Formula	Symmetry	Case	Method	Result	lab value
Al8 Ir2 Os1 Th2 Ti1	#63	-	DFT (r2SCAN)	mean atomic volume 17.4 Å^3/atom	-
ordered Mg0.5Zn0.5O	#115	+1% biaxial strain parallel to (001)	rigid-ion Morse (force field)	lowest Γ-point phonon frequency excluding acoustic modes (imaginary reported as negative) 205.1 1/cm	-
rock-salt LuS	#225	-	DFT (r2SCAN)	ΔEf -2.10 eV per atom	formation enthalpy = -416.6 kJ/mol (powder, 298 K, Knudsen effusion mass spectrometry with Gibbs-Duhem integration)
Au2 Mn2 Ti1	#139	-	DFT (r2SCAN)	total magnetic moment per atom 0.00 μ_B/atom	-